DFT results

Measurements on CoC2N2S2 (C2/m) at ambient pressure find a volume of 16.72 Å³/atom (300 K, diffraction). CoC₂N₂S₂ (C2/m) (P = 0.5 GPa) was studied in DFT-LDA (remark: doubtful), where its atomic volume equals 13.4 Å³/atom. Within r2SCAN+rVV10, CaYBi (I4/mmm) is found to have an atomic volume of 31.7 Å³/atom. Within DFT (PBEsol), CaLuTeSe (R3m) is found to have an atomic volume of 25.5 Å³/atom. Within DFT-LDA, ordered Ge₀.₅Si₀.₅O₂ (Cmmm) is found to have an atomic volume of 8.4 Å³/atom. Within r2SCAN meta-GGA, Pt3In4 (R-3m) is found to have an atomic volume of 21.1 Å³/atom. Within HSE06 hybrid DFT, BeZn2CdSeTe3 (Pm) (at 2 GPa) is found to have an atomic volume of 26.2 Å³/atom. Re₃S₅Te (Cm) was studied in r2SCAN+D3(BJ), where its atomic volume equals 18.8 Å³/atom. In2NAs (P3m1) (-3% biaxial strain in the (10-10) plane) was studied in r2SCAN meta-GGA, where its atomic volume equals 20.9 Å³/atom. Within DFT (PBEsol), Na₄CaBi₂ (R-3m) is found to have an atomic volume of 29.6 Å³/atom. Within r2SCAN+rVV10, K₃Ac₃SnS₈ (R-3m) is found to have an atomic volume of 31.2 Å³/atom. SrCa₂Mg (P4mm) was studied in r2SCAN meta-GGA, where its atomic volume equals 40.4 Å³/atom. In experiments on TaGe2 (P6222), the volume is 15.79 Å³/atom (diffraction). Within DFT (PBEsol), CrSi2-type tantalum digermanide is found to have an atomic volume of 15.8 Å³/atom.